{"compound": "brucite MgH2O2", "space_group": "P-3m1", "system": "sheet, 3 layers", "method": "SevenNet-0+D3(BJ) (machine-learned potential)", "cleavage energy [J/m^2]": 0.5}
{"compound": "SrCuF5", "space_group": "C2/c", "method": "r2SCAN", "maximum local magnetic moment [μB]": 1.19, "saturation magnetization [T]": 0.00, "E(lowest non-FM order) − E(FM) [meV per magnetic atom]": -109.8}
{"compound": "L12 ScAl3", "space_group": "No. 221", "system": "under an applied pressure of 2.5 GPa", "method": "PET-MAD-S 1.6 (machine-learned potential)", "average volume per atom [Å³/atom]": 17}
{"compound": "β-Ge3N4", "space_group": "P63/m", "method": "r2SCAN, averaged at 300 K", "average hole effective mass [m_e]": 3.09}
{"compound": "AlB2N3", "space_group": "No. 119", "system": "biaxially strained by -1% in the (100) plane", "method": "LDA", "energy relative to the unstrained structure [meV per atom]": 3.930, "mean in-plane stress σ∥ (positive = tensile) [GPa]": -8.414}
{"compound": "PdTe2", "space_group": "P-3m1", "method": "PBE", "average volume per atom [Å³/atom]": 25, "lab value": "volume 23.90 Å³/atom (113 K, diffraction)"}
{"compound": "ThTi2H6", "space_group": "No. 166", "method": "r2SCAN", "calculated density [g/cm3]": 6.85, "formation energy with respect to competing phases [meV per atom]": -5, "E_coh per atom [eV atom⁻¹]": 3.81, "density of states at the Fermi level [per eV per atom]": 0.31}
{"compound": "MnSiN2", "space_group": "No. 33", "method": "r2SCAN", "maximal altermagnetic spin-splitting energy [eV]": 0.15, "average AM spin splitting [eV]": 0.024, "E(lowest non-altermagnetic order) − E(lowest altermagnetic order) [meV per magnetic atom]": 35.8}